[r2SCAN meta-GGA] V3Mo (Fm-3m): net magnetic moment μ = 0.00 μ_B/atom
[GGA-PBEsol] CoRhMnGe (F4̄3m, cubic), +2% uniaxial strain along [111]: net magnetic moment μ = 1.25 μ_B/atom [experiment: CoRhMnGe (LiMgPdSn-type (Y-type) cubic Heusler, F-43m): saturation moment per atom 1.225 μB (5 K, vibrating sample magnetometry up to 50 kOe)]
[r2SCAN meta-GGA] Fe₃MnY₄O₁₂ (P2₁/c, monoclinic): net magnetic moment μ = 0.20 μ_B/atom
[MGGAC] Bi₂Ga₂Cr (Ibam, orthorhombic): net magnetic moment μ = 0.41 μ_B/atom
[TPSS] RhOsSr₂O₆ (R3̄, rhombohedral): net magnetic moment μ = 0.30 μ_B/atom
[r²SCAN+U] La2NiO4 (P42/ncm): net magnetic moment μ = 0.00 μ_B/atom
[r2SCAN meta-GGA] BaFe2AsN2 (P21/m): net magnetic moment μ = 0.00 μ_B/atom
[r²SCAN+U] Ni₂O₃ (C2/m, monoclinic) (remark: the magnetic order is undecided): net magnetic moment μ = 0.00 μ_B/atom
[r²SCAN+U] Pd₃MnO₆ (Cmmm, orthorhombic): net magnetic moment μ = 0.00 μ_B/atom
[r2SCAN meta-GGA] Al₄RuCaAs₂ (R3̄m, rhombohedral): net magnetic moment μ = 0.00 μ_B/atom
[r2SCAN meta-GGA] Mn₃V₂Ge₂ (R3m, rhombohedral): net magnetic moment μ = 0.84 μ_B/atom
[r2SCAN meta-GGA] Ga₃Ge₂ (Cmce, orthorhombic): net magnetic moment μ = 0.00 μ_B/atom
[r²SCAN+U] CrZnF₅ (C2/c, monoclinic): net magnetic moment μ = 0.00 μ_B/atom
[r2SCAN meta-GGA] Ga₄ZrC₄ (P3̄m1, trigonal): net magnetic moment μ = 0.00 μ_B/atom
[r2SCAN meta-GGA] ScMgZrRu (P4mm): net magnetic moment μ = 0.00 μ_B/atom
[r2SCAN meta-GGA] RhCrHf₂ (P4/mmm, tetragonal): net magnetic moment μ = 0.27 μ_B/atom
[r2SCAN meta-GGA] AlFeGe (I4mm, tetragonal): net magnetic moment μ = 0.00 μ_B/atom
[r2SCAN meta-GGA] CoNi₅S₈ (F4̄3m, cubic): net magnetic moment μ = 0.04 μ_B/atom
[r2SCAN meta-GGA] Ti₂BiNaO₆ (R3, rhombohedral): net magnetic moment μ = 0.00 μ_B/atom
[HSE06 hybrid DFT] Tc₂SnO₆ (P4₂/mnm, tetragonal): net magnetic moment μ = 0.00 μ_B/atom
[r2SCAN meta-GGA] RbNbO3 (P63mc): net magnetic moment μ = 0.00 μ_B/atom
[r2SCAN meta-GGA] Na3U2NpS6 (C2/m): net magnetic moment μ = 0.00 μ_B/atom
[r²SCAN+U] K2CoCl2F4 (C2/m): net magnetic moment μ = 0.00 μ_B/atom
[r2SCAN meta-GGA] V₃AgO₈ (C2/m, monoclinic): net magnetic moment μ = 0.00 μ_B/atom